crystal & symmetry & system & theory & result & experimental value \\
\hline
Nb$_{2}$WO$_{7}$F & Cmmm, No. 65 & - & r2SCAN+U & calculated band gap with spin-orbit coupling 0.00 eV & - \\
BiIn$_{2}$S$_{4}$ & Imma, No. 74 & - & r2SCAN+rVV10 & calculated band gap with spin-orbit coupling 0.00 eV & - \\
Ga$_{2}$BiSb & P$\bar{4}$m2, No. 115 & - & HSE06 hybrid DFT & calculated band gap with spin-orbit coupling 0.00 eV & - \\
TaSiSb & P4/nmm & - & r2SCAN meta-GGA & calculated band gap with spin-orbit coupling 0.00 eV & - \\
LaAg$_{2}$TeO$_{6}$ & P2$_{1}$/c, No. 14 & - & r2SCAN meta-GGA & calculated band gap with spin-orbit coupling 0.00 eV & - \\
(Ba$_{x}$Sr$_{1-x}$)$_{2}$In$_{2}$O$_{5}$ (x = 0.75) & Ima2, No. 46 & random solid solution & HSE06 hybrid DFT & calculated band gap with spin-orbit coupling 2.24 eV; calculated least direct gap 2.24 eV; calculated gap bowing -0.10 eV & - \\
Ge$_{3}$As$_{2}$Te$_{6}$ & R3m, No. 160 & - & HSE06 hybrid DFT & calculated band gap with spin-orbit coupling 0.00 eV & - \\
V$_{6}$SnSb & Amm2, No. 38 & - & r2SCAN meta-GGA & calculated band gap with spin-orbit coupling 0.00 eV & - \\
Ca2Pt2Al & C2/c & - & r2SCAN meta-GGA & calculated band gap with spin-orbit coupling 0.00 eV & - \\
Ca$_{3}$Rh$_{2}$Bi$_{4}$ & C2/m, No. 12 & - & HSE06 hybrid DFT & calculated band gap with spin-orbit coupling 0.00 eV & - \\
Nb12IrIn3 & Pmmm & - & r2SCAN meta-GGA & calculated band gap with spin-orbit coupling 0.00 eV & - \\
Pt$_{3}$AgZn$_{6}$ & P2$_{1}$/m, No. 11 & - & r2SCAN meta-GGA & calculated band gap with spin-orbit coupling 0.00 eV & - \\
CrRuIr$_{2}$ & P4/mmm, No. 123 & - & r2SCAN meta-GGA & calculated band gap with spin-orbit coupling 0.00 eV & - \\
PtAgBi$_{6}$ & R$\bar{3}$, No. 148 & - & r2SCAN+rVV10 & calculated band gap with spin-orbit coupling 0.00 eV & - \\
OsO$_{2}$ & Pa$\bar{3}$, No. 205 & - & HSE06 hybrid DFT & calculated band gap with spin-orbit coupling 0.31 eV; calculated least direct gap with spin-orbit coupling 0.37 eV & - \\
V6PtGa & Pm-3 & - & r2SCAN meta-GGA & calculated band gap with spin-orbit coupling 0.00 eV & - \\
BaTiTe3 & P63/mmc & - & r2SCAN+rVV10 & calculated band gap with spin-orbit coupling 0.00 eV & - \\
PdPt$_{2}$Te$_{6}$ & P$\bar{3}$1m, No. 162 & - & HSE06 hybrid DFT & calculated band gap with spin-orbit coupling 0.00 eV & - \\
SrAgZnSn$_{2}$ & I$\bar{4}$m2, No. 119 & - & r2SCAN meta-GGA & calculated band gap with spin-orbit coupling 0.00 eV & - \\
beta-pyrochlore RbOs$_{2}$O$_{6}$ & - & - & r2SCAN meta-GGA & calculated band gap with spin-orbit coupling 0.00 eV & band gap = 0 eV (a metal, no gap) \\
BaAuSb & P6$_{3}$/mmc, No. 194 & - & HSE06 hybrid DFT & calculated band gap with spin-orbit coupling 0.00 eV & - \\
La$_{2}$W$_{2}$N$_{5}$H & Amm2, No. 38 & - & HSE06 hybrid DFT & calculated band gap with spin-orbit coupling 0.00 eV & - \\
Al0.883Ga0.117N & P63mc & random alloy & HSE06 hybrid DFT & calculated band gap with spin-orbit coupling 5.25 eV; calculated gap bowing 0.64 eV & - \\
Ba7Mg2Au2 & Cmmm & - & r2SCAN meta-GGA & calculated band gap with spin-orbit coupling 0.00 eV & - \\